Calculated properties

1. monoclinic Ca3Ni2Ga4 (C2/m, No. 12): r²SCAN Ni 3d electron count per atom (filled states) 8.9, DOS-weighted average of E − E_F over occupied Ni 3d states -1.72 eV, Ga 4s electron count per atom (filled states) 1.3, DOS-weighted average of E − E_F over occupied Ga 4s states -6.38 eV, Ga 4p electron count per atom (filled states) 2.7, DOS-weighted average of E − E_F over occupied Ga 4p states -2.54 eV
2. monoclinic Pb2WO5 (C2/c, No. 15): GGA-PBEsol mass density 9.546 g cm⁻³, avg. NN distance r_NN 2.040 Å, a-axis lattice constant 11.05 Å, unit cell dimension b 5.898 Å, c 7.749 Å, β (conventional cell) 110.9 deg [measured: a = 14.1, b = 5.858, c = 12.688 Å (single crystal, 297 K, single-crystal X-ray diffraction, on the paper's own axes)]
3. Au6GeBi2 (P-3m1), (0001) surface, 17.4 Å film: GGA-PBEsol surface energy γ 0.8 J/m^2
4. orthorhombic Ag2Au5Al (Pbam, No. 55): r²SCAN N(E_F) with SOC 0.29 per eV per atom
5. HfPd6Zn5 (Cmmm): r²SCAN Hf 5d PDOS at E_F (states/eV/Hf atom) 0.61, Pd 4d PDOS at E_F (states/eV/Pd atom) 0.12, Zn 3d PDOS at E_F (states/eV/Zn atom) 0.006
6. trigonal Re8OsPt (P-3m1, No. 164): r²SCAN TD-DFT optical penetration depth δ_p at λ = 30.4 nm 29.0 nm, TD-DFT optical penetration depth δ_p at λ = 58.4 nm 3.9 nm, reflectance at a wavelength of 30.4 nm from time-dependent density functional theory 0.47 %, reflectance at a wavelength of 58.4 nm from time-dependent density functional theory 45.2 %
7. TaMo6 (R-3), (11-20) surface, 11.8 Å film: PET-OMat-S (machine-learned potential) surface energy γ 3.0 J/m^2
8. orthorhombic AgBi2InS5 (Cmc21, No. 36), hydrogen at an interstitial site: HSE transition level ε(+1/-1) measured from the VBM 1.61 eV, transition level ε(+1/-1) measured down from the CBM 0.26 eV
9. triclinic Mg2Ag3PdAl4 (P1, No. 1), +0.8% [100] uniaxial strain: PET-MAD-S 1.6 (machine-learned potential) average volume per atom 17 Å³ per atom
10. tetragonal Na3PS4: r²SCAN (remark: without LO-TO splitting) maximum zone-center phonon frequency (no LO-TO splitting) 560 1/cm [measured: highest zone-centre phonon = 570 cm⁻¹ (powder, 100 K, Raman)]
11. 4H-SiC covered by Zr0.6Ti0.4O2: dielectric-dependent PBE0 (remark: a learned potential made the glass) calculated band-gap energy of the gate insulator 4.992 eV
12. monoclinic LaPdGa (C2/m, No. 12): GGA-PBEsol bulk modulus B_0 86 GPa
13. Fe9Ti7O24 (P1): r2SCAN+U m_h at 10° to [100] 22 m_0
14. rhombohedral NiRhF6 (R-3, No. 148): r2SCAN+U average volume per atom 12 Å³ per atom
15. triclinic Tl2PuTe2O8 (P-1, No. 2): r2SCAN+rVV10 mean atoms-in-molecules (AIM) charge on Tl 0.79 e, mean atoms-in-molecules (AIM) charge on Pu 2.74 e, mean atoms-in-molecules (AIM) charge on Te 2.33 e, mean atoms-in-molecules (AIM) charge on O -1.12 e
16. trigonal Ca2NiC2(010) (P-3m1, No. 164), 8.9 Å thick film: HSE DOS near E_F (about ±0.2 eV) 0.398 states/eV per atom
17. AlP(110) (F-43m)/CuInS2(110) (I-42d) stack, lattice match 2: r2SCAN+rVV10 ideal work of separation 0.80 J/m^2, shortest cross-interface distance d_min 2.17 Å, interfacial dipole 0.01 eV
18. orthorhombic CuMgVO4 (Cmcm, No. 63), iron on the magnesium site: r2SCAN with HSE06 band edges number of unpaired electrons per defect of charge +1 5, number of unpaired electrons per defect of charge 0 4, number of unpaired electrons per defect of charge -1 3
19. Pt deposited on InGaAs2(110): r2SCAN with HSE06 band edges (remark: this method failed a lab check: a barrier's change between two contacts on one III–V crystal; this method failed a lab check: a barrier's change between two nitrides or other such compounds on Si or Ge) Schottky barrier height for electrons 0.102 eV, Schottky barrier height for holes 0.417 eV
20. tetragonal CaNi4Ge6 (I-42m, No. 121): r²SCAN absorption cross section per particle volume (C_abs/V) for a small sphere immersed in water, 400 to 700 nm 12 μm²/μm³, absorption cross section per particle volume (C_abs/V) for a small sphere immersed in water, 700 to 1350 nm 5.9 μm²/μm³
21. tetragonal LaAuSb2 (I4/mmm, No. 139): r2SCAN+rVV10 La 5d electron count per atom (filled states) 2.2, DOS-weighted average of E − E_F over occupied La 5d states -2.73 eV, La 4f electron count per atom (filled states) 0.2, DOS-weighted average of E − E_F over occupied La 4f states -1.45 eV, Au 5d electron count per atom (filled states) 9.7, DOS-weighted average of E − E_F over occupied Au 5d states -4.66 eV
22. La3Mg2Au3In (Amm2): r²SCAN Fermi-level density of states 0.70 per eV per atom
23. monoclinic Cu2CdSnSeS3 (Cm, No. 8): r²SCAN C11 115 GPa, C12 36.8 GPa, C13 57.6 GPa, C22 110 GPa, C23 58.8 GPa, C33 87.4 GPa
24. rhombohedral MgSnF6 (R-3, No. 148): HSE calculated VBM–CBM gap 7.8 eV